First-principles data

- Ag(001)/PbF2(111) stack: r²SCAN+rVV10 with HSE06 band edges electron barrier height 2.03 eV
- tetragonal BeK3F5 (I4/mcm): DFT (r2SCAN) electron effective mass m_n* (density of states) 0.56 m_0, electron effective density of states (Nc) at 300 K 1e+19 cm^-3, ΔE to next CB 2.66 eV, m_h* 6.5 m_0, density-of-states mass m_d* for holes 26 m_0, effective DOS N_v (T = 300 K) 3.3e+21 cm^-3
- triclinic SnLu6Sr6Rb8Te7O42 (P-1): DFT (r2SCAN) bulk modulus B_0 143 GPa
- Sb2Te3(0001) [R-3m] deposited on GeTe(111) [Fm-3m]: r²SCAN+rVV10 work per unit area to separate the interface into two free surfaces 0.485 J m-2, shortest nearest-neighbour distance across the interface 3.13 Å
- monoclinic Zn2Cu2Pd7 (C2/m): DFT (r2SCAN) Im ε_inter at ħω = 0.5 eV 88, Im ε_inter at ħω = 0.75 eV 51, Im ε_inter at ħω = 1 eV 39, Im ε_inter at ħω = 1.25 eV 31, Im ε_inter at ħω = 1.5 eV 27, Im ε_inter at ħω = 2 eV 22
- KLiWO4 (I-4): DFT (r2SCAN) CBM effective mass 0.92 m_0
- rhombohedral PuY3Rb4Te8 (R-3m): hybrid DFT (HSE06) theoretical band gap 1.95 eV
- BaNi6P2 (P4/mmm): DFT (r2SCAN) principal EFG component V_zz at the Ba site -12.3 ×10²¹ V/m², asymmetry parameter of the electric field gradient at Ba 0.00, size of the Ba NMR quadrupolar coupling C_Q 70.2 MHz, maximum barium nuclear quadrupole resonance (NQR) frequency 35.1 MHz, principal EFG component V_zz at the P site 1.00 ×10²¹ V/m², asymmetry parameter of the electric field gradient at P 0.00
- monoclinic PtMnSe4 (C2/m), T = 600 K: r²SCAN+rVV10 lattice thermal conductivity κ_L in the a direction 2.5 W/(m K), lattice thermal conductivity κ_l in the b direction 11 W/(m K), c-axis lattice thermal conductivity 7.3 W/(m K)
- rhombohedral Mo15Se19 (R-3c): DFT (r2SCAN) L* value 68, CIELAB red-green coordinate a* -1, CIELAB b* 0.00, C* 1
- trigonal PuPbCsI6 (P312): r²SCAN+rVV10 electron effective mass m_n* (density of states) 17 m_0, electron effective density of states (Nc) at 300 K 1.8e+21 cm^-3, separation between the lowest conduction band and the next one of the same spin 0.01 eV, energy of the opposite-spin conduction band minimum above the CBM 1.70 eV, density-of-states mass m_d* for holes 17 m_0, effective DOS N_v (T = 300 K) 1.8e+21 cm^-3
- Pd3Pb2Te2 in bilayer form: r²SCAN+rVV10 (remark: this method failed a lab check: normal stiffness) normal stiffness per unit area 79.7 GPa/nm
- YIrO4 (P21/c): r²SCAN shifted to the HSE06 gap theoretical absorption threshold measured from the band-gap energy 0.11 eV, threshold energy for direct absorption of 10 per micrometer 1.47 eV, optical absorption coefficient for vertical transitions at a wavelength of 589 nm 52 per μm, ideal solar cell efficiency for a 0.5 μm thick absorber with direct absorption only 29.3 %
- rhombohedral KNaO (R3m): DFT-PBEsol (remark: doubtful) c-axis lattice parameter 12.53 Å
- film of Rb2PtS2(001) [Immm] on BaSiN2(010) [Cmce]: r²SCAN+rVV10 with HSE06 band edges VBO (Rb2PtS2 relative to BaSiN2) -1.07 eV, CBO (Rb2PtS2 relative to BaSiN2) -2.80 eV
- ScMgRh2 (Fm-3m): DFT (r2SCAN) DOS at E_F 0.41 per eV per atom
- Zr3In2Al (P4/mmm): DFT (r2SCAN) nearest-neighbour Zr–Al distance 2.97 Å, shortest In–In distance 3.11 Å, shortest Zr–Zr distance 3.11 Å
- monoclinic FeSeO3F(010) (P21/c), top layer F (out of O2F), then a half-occupied layer of Fe, Se, O, O2F, 2 O (out of O2F) and O, from the bulk band edges: r²SCAN+U valence band maximum below the vacuum level 8.51 eV
- LiAl(PO4)(OH) (P-1), electrons: HSE06 with spin–orbit coupling absolute Seebeck coefficient S(T = 600 K) at doping level N = 1e+18 cm⁻³ -496 μV/K, absolute Seebeck coefficient S(T = 600 K) at doping level N = 1e+19 cm⁻³ -300 μV/K, absolute Seebeck coefficient S(T = 600 K) at doping level N = 1e+20 cm⁻³ -125 μV/K
- orthorhombic AuLa (Cmcm), at the lattice parameters of LaNi: mBEEF mean density of states in a window of roughly ±0.2 eV centred on E_F 0.586 states/eV per atom, mean magnitude of the group velocity on the Fermi surface 5.292 10⁵ m/s
- Nb12AuGa3 (Pmmm): DFT (r2SCAN) ⟨V_Bader⟩(Nb) 16.8 Å3, ⟨V_Bader⟩(Au) 22.3 Å3, ⟨V_Bader⟩(Ga) 17.7 Å3
- tetragonal EuRbBr3 (I4/mcm): r²SCAN+rVV10 electron effective mass m_n* (density of states) 0.23 m_0, electron effective density of states (Nc) at 300 K 2.8e+18 cm^-3, separation between the lowest conduction band and the next one of the same spin 0.44 eV, energy of the opposite-spin conduction band minimum above the CBM 0.10 eV, m_h* 19 m_0, density-of-states mass m_d* for holes 15 m_0
- orthorhombic Bi2MgBa2 (Ibam): r²SCAN with spin–orbit coupling (remark: The undoped crystal's own electrons and holes change the coefficient by 10 μV/K or more up to 10¹⁸ per cm³ at 600 K and up to 10¹⁹ at 900 K, and the second set's often at heavier doping and lower temperature too. Those values hang on the gap, and on giving electrons and holes the same relaxation time. r2SCAN usually makes a gap too narrow. HSE06 gives these bands a gap of 0.51 eV) Seebeck coefficient S_a of the undoped material at 300 K -33 μV/K, Seebeck coefficient S_a of the undoped material at 600 K 9 μV/K, Seebeck coefficient S_a of the undoped material at 900 K -37 μV/K, thermoelectric power of the undoped crystal parallel to the b axis at 300 K 87 μV/K, thermoelectric power of the undoped crystal parallel to the b axis at 600 K -59 μV/K, thermoelectric power of the undoped crystal parallel to the b axis at 900 K -99 μV/K
- Hf18.18Si18.18N18.18O45.45 glass (at.%), O-site vacancy, mean value for the sites sampled: hybrid DFT (HSE06) (remark: this method missed its lab check in oxides; a learned potential made the glass) vertical transition level (+1 → +2) relative to the valence band maximum 0.93 eV, vertical charge transition level below the CBM, charge +1 to +2 3.46 eV, vertical transition level (+1 → 0) relative to the valence band maximum 3.75 eV, vertical charge transition level below the CBM, charge +1 to 0 0.68 eV, vertical transition level (0 → +1) relative to the valence band maximum 0.51 eV, vertical charge transition level below the CBM, charge 0 to +1 3.84 eV
- InGaAlSb3 (Imm2), Sb vacancy, site 2b at 0 0.5 0.91: r²SCAN+rVV10 with HSE06 band edges (remark: further charges may be stable) zero-phonon line for electron capture in charge state +1 0.61 eV, relaxation energy for electron capture in charge state +1 0.37 eV, average phonon energy for electron capture in charge state +1 10 meV, Huang–Rhys factor (lower bound) for electron capture in the +1 charge state 37.6, classical electron capture barrier ΔE_b (initial charge +1) 0.04 eV
- tetragonal CoSr2SbO6 (I4/mmm): r²SCAN+U 3d orbital population per Co atom (occupied states) 6.7, Co 3d-band center vs. VBM (occupied states) -4.90 eV, 5s orbital population per Sb atom (occupied states) 0.6, Sb 5s-band center vs. VBM (occupied states) -8.23 eV, 5p orbital population per Sb atom (occupied states) 1.0, Sb 5p-band center vs. VBM (occupied states) -4.75 eV
- Au4In3Sb3 (P3m1): DFT (r2SCAN) worst-axis resistivity scaling figure of merit ρ_0 × λ 22.5 ×10⁻¹⁶ Ω m²
- tetragonal MnRbCs2H6 (I4/mmm): DFT (r2SCAN) size of the Rb NMR quadrupolar coupling C_Q 7.74 MHz, maximum rubidium nuclear quadrupole resonance (NQR) frequency 3.87 MHz, principal EFG component V_zz at the Mn site -0.54 ×10²¹ V/m², asymmetry parameter of the electric field gradient at Mn 0.00, size of the Mn NMR quadrupolar coupling C_Q 4.32 MHz, maximum manganese nuclear quadrupole resonance (NQR) frequency 1.30 MHz
- half-Heusler SnPtMn(111) (F-43m), top layer Sn, then Pt and, on the other side, top layer Mn, then Pt: DFT (r2SCAN) avg. surface energy γ_s 1.04 J m-2, average isotropic surface stress (positive = tensile) -0.6 N/m
- A15 GaMo3: vdW-DF2 V/N 16.3 Å³ per atom; vs experiment: volume 15.05 Å³/atom (45 K, diffraction)
- rhombohedral BiAc3K4O8 (R-3m): r²SCAN shifted to the HSE06 gap n_∞ 1.95, ion-clamped dielectric constant 3.82, index of refraction n for 589 nm light 2.01, birefringence Δn at long wavelengths 0.116, birefringence (λ = 589 nm) 0.131, Abbe's number 23
- hexagonal MoTa3S6 (P6322): hybrid DFT (HSE06) theoretical band gap 0.00 eV